[DFT (r2SCAN)] YMg2Ge in P4/mmm, #123: volume per atom = 21.7 A^3/atom
[DFT (r2SCAN)] La2AuGa2 in C2/m, #12: volume per atom = 25.4 A^3/atom
[rVV10] beta-divanadium pentoxide: volume per atom = 11.6 A^3/atom; vs observed: V2O5 (Pmmn): volume 12.65 Å³/atom (diffraction)
[r2SCAN+D3(BJ)] C11H17NS3 in P1: volume per atom = 9.8 A^3/atom
[DFT (r2SCAN)] La4Ni3PtBi4 in P-43m: volume per atom = 25.9 A^3/atom
[DFT (r2SCAN)] Hf2NbRh in P4/mmm, #123: volume per atom = 18.2 A^3/atom
[PBEsol, at 300 K with vibrations, on the crystal relaxed again in that] lithium hydride (LiH) in Fm-3m, #225: volume per atom = 8.5 A^3/atom; vs observed: volume 8.16 Å³/atom (diffraction)
[r2SCAN+SOC] LaCuO3 in Pm-3m, #221, under an applied pressure of 8 GPa: volume per atom = 10.9 A^3/atom; vs observed: LaCuO3 (P4/mmm) at ambient pressure: volume 11.59 Å³/atom (diffraction)
[DFT-PBEsol] scrutinyite-type tin(IV) oxide: volume per atom = 12.0 A^3/atom; vs observed: SnO2 (P42/mnm): volume 11.91 Å³/atom (diffraction)
[DFT (r2SCAN)] HfTiNbSnB5 in P-6m2, #187: volume per atom = 11.2 A^3/atom
[DFT (r2SCAN)] Ge(TeO3)2 in P21/c: volume per atom = 15.3 A^3/atom; vs observed: volume 14.81 Å³/atom (293 K, diffraction)
[GFN1-xTB (tight binding)] ordered Ge0.1Sn0.9 in R3m, #160, under biaxial strain of +3% in the (0001) plane: volume per atom = 34.2 A^3/atom
[DFT (r2SCAN)] EuRuRhGe2 in I-4m2, #119: volume per atom = 18.4 A^3/atom
[DFT-PBEsol] Sr3Ti2SnO9 in P-3m1, #164: volume per atom = 12.3 A^3/atom
[DFT (r2SCAN)] FeP3 in Im-3, #204: volume per atom = 14.7 A^3/atom
[r2SCAN+rVV10] ZrTaV2Se6 in P2_1, #4: volume per atom = 20.6 A^3/atom
[HSEsol] copper(II) titanate (CuTiO3) in P-1, #2: volume per atom = 10.2 A^3/atom
[r2SCAN+U] MoAsO4 in Cc, #9: volume per atom = 12.9 A^3/atom
[DFT (r2SCAN)] SrCuO2 in Cmmm, #65: volume per atom = 13.2 A^3/atom
[DFT (r2SCAN)] AgSbS in C2/m, at 3 GPa: volume per atom = 22.6 A^3/atom
[vdW-DF-C09] InGaN2 in R-3m: volume per atom = 11.2 A^3/atom
[r2SCAN+U] LiUBr5 in C2/c: volume per atom = 36.8 A^3/atom
[r2SCAN+rVV10] C5H4OS3 in P2_1/c, #14: volume per atom = 12.1 A^3/atom; vs observed: volume 12.87 Å³/atom (294 K, diffraction)
[r2SCAN+rVV10] WCo3Si5 in I-4m2, #119, under biaxial strain of -0.8% in the (001) plane: volume per atom = 13.0 A^3/atom
[DFT (LDA)] TaW2MoAs4 in Amm2, #38: volume per atom = 15.9 A^3/atom
[DFT (r2SCAN)] ZrNbTi2N4 in Pmm2: volume per atom = 10.4 A^3/atom
[DFT (r2SCAN)] ordered Sc3GeTe1.5S0.5 in C2/m, #12: volume per atom = 22.7 A^3/atom
[DFT (r2SCAN)] Pd8Ag2Bi in C2/m, #12: volume per atom = 16.1 A^3/atom
[DFT (r2SCAN)] Sr7Sc2Hf4V2As2O17 in I4/mmm, #139: volume per atom = 15.0 A^3/atom
[DFT (r2SCAN)] Ba4Sr5Ir in I4/mmm, #139: volume per atom = 54.4 A^3/atom
[WC] Cs2ZnCl2Br2 in I4/mmm, #139: volume per atom = 32.5 A^3/atom
[DFT-PBEsol] NaAgCrO4 in I-4: volume per atom = 17.0 A^3/atom